The (11-20) surface of Sn2SiC (R3m) (7.7 Å film) was studied in LDA, where its average distance from each atom to its closest neighbor equals 2.098 Å, its film thickness (nucleus to nucleus) equals 7.042 Å and its minimum interatomic distance equals 1.757 Å.

Within GGA-PBE, K2NiPtF6 (Fm-3m) is found to have a total magnetic moment per atom of 0.00 μ_B/atom.

Within a learned potential, harmonic, on a structure that the potential relaxed and DFT didn't, CsRb2KS4 (Pmm2) is found to have a lowest Γ-point optical phonon frequency from a machine-learned potential (negative if imaginary) of 34 cm^-1, a ML-potential frequency of the top Gamma-point phonon excluding the LO shift of 483 cm^-1, a lowest vibrational wavenumber among modes that double the unit cell (machine-learned force field, negative when imaginary) of 16 cm^-1, an imaginary soft-mode frequency from an ML potential (most negative value, 0 if none) of 0 cm^-1, a MLIP maximum phonon frequency of 484 cm^-1 and a MLIP-predicted mean phonon wavenumber of 133 cm^-1.

Within PBE+U, FeVO3 (R3c) is found to have a calculated minimum direct energy gap of 1.36 eV.

ZnAl2O4 spinel was studied in a calculation of effective masses (r²SCAN on HSE06's structure, without spin-orbit coupling), where its absolute VBM offset between spin channels equals 0.00 eV.

LiYCu2Ga2 (Cmmm) was studied in r²SCAN, where its ρ(300 K) for 8 nm × 8 nm wire from r2SCAN equals 25.3 micro-ohm cm.

Within r²SCAN+rVV10 with independent particles and r²SCAN+rVV10's gap, HfSiTe4 (C2/m) is found to have an IPA optical dielectric constant of 13.18 and a spread in the absorption edge across light polarizations of 0.42 eV.

Within r²SCAN, Bi4SiTe5 (I4/m) is found to have a mass per unit volume of 7.78 g/cm^3, an energy relative to competing phases of 283 meV atom⁻¹, an E_coh of 2.46 eV atom⁻¹ and an electronic DOS g(EF) of 0.74 per eV per atom.

Within PBEsol on HSE06 bands + spin-orbit coupling, GaAlPSb (Pmm2) (uniaxially strained by -1.2% along [010]) is found to have an isotropically averaged electron mobility μe at 300 K of 1499 cm²/Vs, an electron mobility along the stress direction at 300 K of 960.9 cm²/Vs, a mean transverse electron mobility (⊥ to the loading axis, 300 K) of 1768 cm²/Vs, a one-third of the trace of the hole mobility tensor at 300 K of 820.6 cm²/Vs and a hole mobility along the stress direction at 300 K of 1259 cm²/Vs.

Sr2CdMoO6 (C2/m) was studied in r²SCAN, where its formation energy from the elements equals -2.50 eV atom⁻¹.

Cs2IrCl6 (I4/mmm) was studied in r²SCAN, where its mass per unit volume equals 4.05 g/cm^3, its energy relative to competing phases equals -139 meV atom⁻¹ and its E_coh equals 3.30 eV atom⁻¹.

ZnGaAsTe (R3m) was studied in HSE, where its HSE06 bulk modulus equals 58 GPa, its elastic shear modulus μ at the HSE06 level equals 34 GPa and its E (HSE06) equals 85 GPa.

Cs4BaI6 (P4/mmm) was studied in r²SCAN+rVV10 (remark: without LO-TO splitting), where its highest Γ-point phonon frequency equals 96 cm^-1.

In experiments on AgReO4 (I41/a), the density is 7.05 g/cm³ (298 K). AgReO4 (I41/a) was studied in r²SCAN, where its mass per unit volume equals 7.12 g/cm^3, its energy relative to competing phases equals -147 meV atom⁻¹ and its E_coh equals 4.99 eV atom⁻¹.

When ZrO2 (P21/c) is measured, the band gap is 5.5 eV. monoclinic ZrO2 was studied in HSE06@PBE, where its calculated bandgap equals 5.58 eV.

Within r²SCAN linear response, Monte Carlo, K4MnPd3F12 (P-1) (transition: Curie) is found to have a TC from linear-response Jij of 563 K.

Within r²SCAN, Ta3WC2 (P3m1) is found to have a formation energy from the elements of -0.56 eV atom⁻¹.

SrHgO2 (R-3m) was studied in HSEsol, where its total magnetic moment per atom equals 0.00 μ_B/atom.

LiYPb (F-43m) was studied in HSE06 with spin-orbit coupling, where its overall proportion of CBM spin polarization along one axis from HSE06 equals 33 %, its HSE06+SOC band gap indirectness (E_dir − Eg) equals 0.00 eV and its HSE06 VBM valley splitting equals 0.000 meV.

Within GGA-PBE, Sc2InGaO6 (R3) is found to have an enthalpy of mixing ΔH_mix from the R-3 end members ScInO3 and ScGaO3 of 7.499 meV atom⁻¹.

When Rb (phase not stated) is measured, the band gap is 0 eV (a metal, no gap). hcp Rb (P63/mmc) was studied in GGA-PBE, where its calculated bandgap equals 0.00 eV.

Experimentally, unstrained AuCu (Fm-3m) has a resistivity of 14 μΩ cm (atomically disordered). Within GGA-PBEsol, AuCu (P4/mmm) (lattice fixed to that of NiCu) is found to have a 300 K lattice-scattering resistivity in the basal plane of 1.448 micro-ohm cm, a ρph(300 K) along c of 1.168 micro-ohm cm, a λep of 0.097 and a conduction-electron mean free path at 300 K of 63.32 nm.

Gd2Ir5Be2Sn (P4/mbm) was studied in GGA-PBEsol, where its PBEsol temperature derivative of pressure at constant volume and 300 K equals 5.03 MPa/K.

Within HSE06@PBE, a freestanding sheet of Sb2Se3 (remark: doubtful: the step to a band edge, which was taken from another method's bands, may not hold here) is found to have a calculated bandgap of 1.22 eV.

Within HSE06+D3(BJ), the (11-20) surface of TlAlPAs (P3m1) (6.2 Å film) is found to have a calculated Eg^dir of 1.495 eV.

Within r²SCAN+D4, MgO (Fm-3m) (pressurized to 1.5 GPa) is found to have an orientationally averaged effective hole mass (harmonic average) of 0.896 m_e.

rutile RhO2 (-3% (110) biaxial strain) was studied in r²SCAN, where its atomic volume equals 9.9 Å³ per atom.

MgZn4S4Se (R3m) (+0.75% (10-10) biaxial strain) was studied in GGA-PBEsol, where its calculated Eg^dir equals 1.506 eV.

Within r²SCAN+rVV10, Hg2O (Cmcm) is found to have an atomic volume of 19.2 Å³ per atom.

Experimentally, HgTe (F-43m) has a band gap of 0 eV (a semimetal, at an unstated temperature). HgTe (C2/c) was studied in HSE, where its calculated bandgap equals 1.23 eV.

⅔ CH3 + ⅓ I on Si(111) at −1.7% strain was studied in GGA-PBEsol, where its energy of grafting equals -0.00119 eV per site.

Pd3Ga (Pm-3m) was studied in GGA-PBE, where its total magnetic moment per atom equals 0.00 μ_B/atom.